In the laboratory, TbTiGe (P4/nmm, 6 atoms per cell, polycrystal, 295 K, powder X-ray diffraction) shows a volume of the conventional unit cell of 126.3 Å³.